Calculated properties

When RbO3Cl (R3m) is measured, the volume is 17.51 Å³/atom (diffraction). With MS2, we obtain for rhombohedral RbO3Cl in R3m a volume of 18 Å³/atom.
Experiment gives unstrained Ti (P63/mmc) a volume of 17.66 Å³/atom (diffraction). With r2SCAN, we obtain for cubic titanium in Fm-3m (under biaxial strain of -0.8% in the (111) plane) a volume of 17 Å³/atom.
Calculations on La5Rh3Sb2 in I213 (no spin) with r2SCAN yield a volume of 26 Å³/atom.
Calculations on monoclinic K2Fe2O5 in C2/m with r2SCAN+U yield a volume of 14 Å³/atom.
Calculations on tetragonal LiVN2 in P4/nmm with HSE06 yield a volume of 11 Å³/atom.
With r2SCAN, we obtain for CdZn9 in P-6m2 a volume of 15 Å³/atom.
With r2SCAN, we obtain for MgMn2CrN4 in Pmn21 a volume of 12 Å³/atom.
Calculations on monoclinic SrLu2HfO6 in P2_1 (NM calculation) with r2SCAN yield a volume of 13 Å³/atom.